ZnSeO3·H2O (P21/c); r²SCAN+rVV10; isochoric heat capacity (50 K) 24.0 J/(mol K); isochoric heat capacity (100 K) 60.0 J/(mol K); isochoric heat capacity (200 K) 104.8 J/(mol K); isochoric heat capacity (298 K) 129.6 J/(mol K); isochoric heat capacity (600 K) 162.4 J/(mol K); isochoric heat capacity (1000 K) 176.8 J/(mol K)
La2GaSb (Cmcm, orthorhombic); r²SCAN+rVV10; energy above hull 54 meV/atom; cohesive energy 4.62 eV/atom; states at Fermi level 0.46 per eV per atom; unenhanced Sommerfeld coefficient 4.32 mJ/(mol K²); density 6.07 g/cm³; formation energy with spin-orbit coupling -1.053 eV/atom
La2FeIr4P3 (P-4m2); r2SCAN meta-GGA; energy above hull 49 meV/atom; cohesive energy 6.10 eV/atom; states at Fermi level 0.31 per eV per atom; unenhanced Sommerfeld coefficient 7.3 mJ/(mol K²); density 11.65 g/cm³; formation energy with spin-orbit coupling -0.972 eV/atom
Zn(AsF6)F (Imma, orthorhombic); r2SCAN meta-GGA; vibrational entropy (50 K) 29.7 J/(mol K); vibrational entropy (100 K) 74.7 J/(mol K); vibrational entropy (200 K) 153.9 J/(mol K); vibrational entropy (298 K) 218.7 J/(mol K); vibrational entropy (600 K) 355.5 J/(mol K); vibrational entropy (1000 K) 465.3 J/(mol K)
NiCu3 (Pm-3m, cubic); r²SCAN, harmonic, at constant volume; harmonic heat capacity at 298 K by r2SCAN 92.8 J/(mol K)
AgTiTeO6 (C2/c, monoclinic); r2SCAN meta-GGA; isochoric heat capacity (50 K) 27.0 J/(mol K); isochoric heat capacity (100 K) 66.6 J/(mol K); isochoric heat capacity (200 K) 128.7 J/(mol K); isochoric heat capacity (298 K) 166.5 J/(mol K); isochoric heat capacity (600 K) 206.1 J/(mol K); isochoric heat capacity (1000 K) 217.8 J/(mol K)
ZrVS3Se (Pm, monoclinic), -0.75% strain applied along the [010] axis; PBEsol+DMFT; electronic heat capacity coefficient γ 23.970 mJ/(mol K²)
MnCo5 (Cmmm, orthorhombic); r2SCAN meta-GGA; energy above hull 0.0 meV/atom; cohesive energy 4.55 eV/atom; states at Fermi level 0.77 per eV per atom; unenhanced Sommerfeld coefficient 10.92 mJ/(mol K²); density 8.53 g/cm³
Co2MnGa (P4/mmm, tetragonal); r2SCAN meta-GGA; energy above hull 45 meV/atom; cohesive energy 4.06 eV/atom; states at Fermi level 0.66 per eV per atom; unenhanced Sommerfeld coefficient 6.20 mJ/(mol K²); density 8.75 g/cm³; vs experiment: Co2MnGa (Fm-3m): Sommerfeld coefficient 12.2 mJ/(mol K²) (below 20 K, from the heat capacity, on a single crystal)
Sn3Te4 (R-3m, rhombohedral); r²SCAN+rVV10; energy above hull 0.0 meV/atom; cohesive energy 3.17 eV/atom; states at Fermi level 0.56 per eV per atom; unenhanced Sommerfeld coefficient 9.17 mJ/(mol K²); density 6.44 g/cm³; formation energy with spin-orbit coupling -0.246 eV/atom
C54 TiGe2 (Fddd), -0.5% biaxial strain in the (010) plane; PBEsol+DMFT; electronic heat capacity coefficient γ 2.856 mJ/(mol K²)
BaCu2Te2 (Pnma, orthorhombic); r²SCAN, harmonic; vibrational entropy at 298 K by r2SCAN 230.5 J/(mol K); highest phonon at Γ without the LO shift by r2SCAN 165 cm⁻¹; most imaginary phonon (negative, or 0 if there is none) by r2SCAN 0 cm⁻¹; lowest optical phonon at Γ (negative if imaginary) by r2SCAN 19 cm⁻¹; mean phonon frequency by r2SCAN 98 cm⁻¹; zero-point energy by r2SCAN 18.3 meV per atom
Ba3SSe2 (Immm, orthorhombic); r2SCAN meta-GGA; lowest optical phonon at the zone centre (negative if imaginary) 68.16 cm⁻¹; mean linear thermal expansion coefficient at 300 K 13.03 10⁻⁶/K; mean Grüneisen parameter at 300 K 1.395; heat capacity at constant pressure at 300 K 148.38 J/(mol K); entropy at 298.15 K 262.86 J/(mol K)
KCaNb2O6 (Cmmm, orthorhombic), +4.5% shear, axes [010] and [001]; PBEsol+DMFT; electronic heat capacity coefficient γ 6.31 mJ/(mol K²)
Hf2Ti2C (P-3m1, trigonal), constrained to the Hf2Ti2O lattice; PBEsol+DMFT; electronic heat capacity coefficient γ 8.405 mJ/(mol K²)
AlZrMoS5 (R3m, rhombohedral); PET-OMat, harmonic, on a structure that the potential relaxed and DFT didn't; ratio of the lowest phonon gap's upper edge to its lower (1 if there is no gap) by a learned potential 1; zero-point energy by a learned potential 45.7 meV per atom; vibrational entropy at 298 K by a learned potential 201.6 J/(mol K)
Au2SnTe3 (P-3m1, trigonal); r²SCAN+rVV10; energy above hull 53 meV/atom; cohesive energy 3.20 eV/atom; states at Fermi level 0.39 per eV per atom; unenhanced Sommerfeld coefficient 5.52 mJ/(mol K²); density 9.61 g/cm³; formation energy with spin-orbit coupling -0.089 eV/atom
Zr2Ni4GaSb (P-3m1), (10-10) surface, 3.6 Å film; PBEsol+DMFT; electronic heat capacity coefficient γ 20.384 mJ/(mol K²)
PtRuNi2Si2 (P4mm, tetragonal); PBEsol+DMFT; electronic heat capacity coefficient γ 9.582 mJ/(mol K²)
MnAl2 (P4/mmm), on the lattice of MnGa2; PBEsol+DMFT; electronic heat capacity coefficient γ 19.104 mJ/(mol K²)
PdGeS4 (P2/m), at 4 GPa; PBEsol+DMFT; electronic heat capacity coefficient γ 0.828 mJ/(mol K²)
Ni5SnP (P4/mmm, tetragonal); PBEsol+DMFT; electronic heat capacity coefficient γ 14.749 mJ/(mol K²)
SrMg2Rh2B (P4/mmm, tetragonal); r2SCAN meta-GGA; energy above hull 67 meV/atom; cohesive energy 4.13 eV/atom; states at Fermi level 0.45 per eV per atom; unenhanced Sommerfeld coefficient 6.36 mJ/(mol K²); density 5.22 g/cm³
ScMgNiRu (F-43m, cubic); r2SCAN meta-GGA; energy above hull 102 meV/atom; cohesive energy 4.45 eV/atom; states at Fermi level 0.57 per eV per atom; unenhanced Sommerfeld coefficient 5.36 mJ/(mol K²); density 6.31 g/cm³